compound	symmetry	case	functional	result	experiment
sillenite-type Bi12TiO20	-	-	HSEsol	calculated minimum direct band gap 3.92 eV	-
Li2In2SiS6	Cc	using the r²SCAN-relaxed structure	G0W0@r2SCAN	calculated minimum direct band gap 3.92 eV	band gap = 3.61 eV (powder)
KPuSn2F8	P-1	-	r2SCAN meta-GGA	calculated minimum direct band gap 1.26 eV; calculated SOC-corrected band gap 0.98 eV	-
CuInTeS	Cc	-	r2SCAN+rVV10	calculated minimum direct band gap 0.47 eV; calculated SOC-corrected band gap 0.40 eV	-
Ga2Sn2S5	Pna2_1	-	PBE0	calculated minimum direct band gap 3.09 eV	-
Li2Pb2S3	P-3m1	-	HSE06 hybrid DFT	calculated minimum direct band gap 1.91 eV	-
NaNiIO6	P312	-	GW (G0W0@r2SCAN)	calculated minimum direct band gap 3.11 eV; spectral weight of the quasiparticle peak at the VBM 0.68; Z(CBM) 0.69; calculated SOC-corrected band gap 2.99 eV; calculated direct gap Eg,dir with spin-orbit coupling included 3.08 eV	-
Co3In2O8	C2/m	-	HSE06 hybrid DFT	calculated minimum direct band gap 0.85 eV	-
C7H7MgNO6	C2/c	-	HSE06 hybrid DFT	calculated minimum direct band gap 4.94 eV; calculated SOC-corrected band gap 4.91 eV	-
TlNpF5	Immm	-	r2SCAN meta-GGA	calculated minimum direct band gap 1.78 eV; calculated SOC-corrected band gap 1.61 eV	-
NaNiPuSe3	Cmcm	-	HSE06 hybrid DFT	calculated minimum direct band gap 0.14 eV	-
Sr2VO4Cl	Pbcm	-	HSE06 hybrid DFT	calculated minimum direct band gap 5.30 eV; calculated SOC-corrected band gap 5.29 eV	-